P63/mmc Er(0001) on F-43m GaSb(110) | r²SCAN+rVV10 | minimum atom–atom distance between film and substrate 2.81 Å | potential step due to the interface dipole -0.91 eV
TcP3 (Pnma) | r²SCAN+SOC (remark: doubtful: it includes the strain energy of another functional's geometry) | heat of formation -0.52 eV per atom
Y3CuGeS7 (P63), Mg on Y's site, in the growth that favours it most | r²SCAN with HSE06 band edges (remark: further charges may be stable) | E_f(q = +1, E_F = E_VBM) 1.69 eV | E_f(q = 0, E_F = E_VBM) 1.47 eV | E_f(q = -1, E_F = E_VBM) 2.10 eV
Y2CuSn4 (Amm2, no. 38) | r²SCAN | interband ε_2 at 3 eV 17 | interband ε_2 at 5 eV 7.8
Ga3AlP4 (P-43m), at 600 K | r²SCAN | phonon thermal conductivity 25 W m-1 K-1 | k_L (no isotope scattering) 25 W m-1 K-1 | lattice contribution to the thermal conductivity with 100 nm grains 8.4 W m-1 K-1 | lattice heat diffusivity 13 mm²/s | C_V per unit volume 1.96 MJ/(m³ K) | anharmonic phonon line width in % of frequency (heat-capacity-weighted average) 1.3
CsRbAuAs (P21/m, no. 11) | r²SCAN+rVV10 | magnitude of C_Q(Rb) 5.79 MHz | highest zero-field quadrupole resonance frequency of the Rb nuclei 2.91 MHz | arsenic electric field gradient (V_zz) -10.1 ×10²¹ V/m² | quadrupole asymmetry parameter for arsenic 0.08 | magnitude of C_Q(As) 75.7 MHz | highest zero-field quadrupole resonance frequency of the As nuclei 37.9 MHz
SrCa3Au4 (P4/mmm) | r²SCAN | D(E_F) 0.67 per eV per atom
NbRh, (101) slab, roughly 11 Å in thickness, outermost Nb sites occupied by V | HSE | calculated band gap 0.00 eV
C13H12CrO5 (P-1, no. 2) | r²SCAN+rVV10 | O 2p orbital occupancy per atom 4.5 | DOS-weighted average of E − E_VBM over occupied O 2p states -5.41 eV
AgZnF5 (P-1) | r²SCAN | energy above the convex hull 46 meV per atom | E_coh per atom 2.99 eV per atom | calculated density 4.24 g/cm^3
AgPb2Br5 (C2/c, no. 15) | r²SCAN+rVV10 | DOS-weighted average of E − E_VBM over occupied Br 4p states -2.66 eV
C6H8N2O4S (P21/m, no. 11) | r²SCAN+rVV10 | energy above the convex hull 169 meV per atom | E_coh per atom 4.73 eV per atom | calculated density 1.64 g/cm^3
PtSn4 on GaAs(001) | r²SCAN | interface energy E_int 0.65 J/m²
RbAg2RhF6 (R-3, no. 148) | r²SCAN | softest optical mode frequency at q = 0 (negative if unstable) 61.01 1/cm | direction-averaged optical dielectric constant 2.829 | mean long-wavelength refractive index 1.682 | birefringence (n_e − n_o) -0.016
amorphous In11Sn7Se52Te30 | r²SCAN+rVV10 (remark: a learned potential made the glass) | vibrational specific heat (harmonic, T = 500 K) 0.246 J/(g K) | vibrational specific heat (harmonic, T = 600 K) 0.247 J/(g K)
Ca3Ge2As4 (P21/c, no. 14), P(As) center, 4e site, x = 0.03, y = 0.69, z = 0.22, in the growth limit that most favours the defect | r²SCAN with HSE06 band edges | E_f(q = 0, E_F = E_VBM) 0.03 eV
AgMgIrF6 (P-31c, no. 163), T = 300 K | r²SCAN | upper cut-off frequency enclosing 50% of the integrated spectral thermal conductivity κ(ω) for 100 nm grains 49 1/cm | upper cut-off frequency enclosing 90% of the integrated spectral thermal conductivity κ(ω) for 100 nm grains 169 1/cm
LiPbPuCl6 (P-31c) | r²SCAN+rVV10 | J_s 0.24 T
KAuSe (Cmcm), electrons | r²SCAN + SOC | 600 K Seebeck coefficient when doped to 1e+18 carriers per cubic centimeter -562 μV/K | 600 K Seebeck coefficient when doped to 1e+19 carriers per cubic centimeter -366 μV/K | 600 K Seebeck coefficient when doped to 1e+20 carriers per cubic centimeter -182 μV/K | 600 K Seebeck coefficient when doped to 1e+21 carriers per cubic centimeter -92 μV/K
NaGdI4 (P2/c, no. 13) | PBEsol ΔSCF, scaled to measurement | estimated lowest 4f→5d absorption energy of Ce³⁺ 3.37 eV
amorphous HfO2–Pt3Ta interface | r²SCAN with HSE06 band edges (remark: a learned potential made the glass; doubtful) | hole barrier height 3.336 eV
LaMg3Rh (P21/m), (010) surface, ending in 2 Mg over LaMgRh and, on the other side, ending in LaMgRh over 2 Mg | r²SCAN | mean surface energy γ 0.89 J/m² | directionally averaged mean tensile surface stress f 0.5 N/m
La2PbSnO6 (R3, no. 146), Cl(O) center (3-fold site), 1/24 substitution | HSE (remark: doubtful) | substitution energy E_sub 3.13 eV
PrRuSn (Pnma, no. 62) | r²SCAN | density of states at the Fermi level with spin-orbit coupling 0.59 per eV per atom
KNaMoO2F4 (P4/nmm), (111) surface, ending in O over MoF3, from the bulk band edges | r²SCAN | surface electron affinity 5.19 eV
KCdP (P-6m2, no. 187) | GGA-PBEsol | softest optical mode frequency at q = 0 (negative if unstable) 90.65 1/cm | average lattice thermal conductivity at 300 K 1.800 W m-1 K-1 | phonon thermal conductivity perpendicular to the c-axis at 300 K 2.263 W m-1 K-1 | phonon thermal conductivity along the c-axis at 300 K 0.873 W m-1 K-1 | average κ_L at 300 K (isotopically pure) 1.816 W m-1 K-1
Fe2OsAl (Imma, no. 74) | r²SCAN | maximum local magnetic moment 2.99 μ_B | J_s 1.32 T | abs(P(E_F)) 22 % | magnetic energy difference ΔE = E_other − E_FM (lowest-energy other order) 34 meV per magnetic atom
SrZnPdF6 (P312, no. 149), T = 300 K | r²SCAN | phonon thermal conductivity 2.8 W m-1 K-1 | k_L (no isotope scattering) 2.8 W m-1 K-1 | lattice contribution to the thermal conductivity with 100 nm grains 2.2 W m-1 K-1 | lattice heat diffusivity 1.2 mm²/s | C_V per unit volume 2.44 MJ/(m³ K) | anharmonic phonon line width in % of frequency (heat-capacity-weighted average) 3.5
Sc3MoO6 (R-3), (11-23) surface, ending in half a plane of O over half a plane of Mo, half a plane of O and O | r²SCAN+U | occupied surface-state level above the bulk VBM 0.35 eV | surface LUMO depth below the bulk conduction band minimum 0.54 eV | tensile surface stress τ averaged over in-plane directions 0.7 N/m
amorphous SiTaScOxNy (Si:Ta:Sc = 86:9:5, O:N = 80:20) | a learned potential | mass density (ρ) 2.978 g/cm^3 | number density n 71.285 atoms/nm³ | mean cation coordination number 4.143
Ag2CdSiSe4 (Pmn21) | LAK | calculated band gap 1.19 eV
Ca2Pd3O8 (C2/m, no. 12) | r²SCAN, quasi-harmonic to first order | average linear CTE at 300 K (r2SCAN) 5.84 ppm/°C | linear thermal expansivity α averaged from 300 K to 1000 K using the r2SCAN meta-GGA 7.3 ppm/°C | r2SCAN Grüneisen parameter γ at 300 K 0.89 | r2SCAN thermal pressure coefficient at 300 K 2.17 MPa/K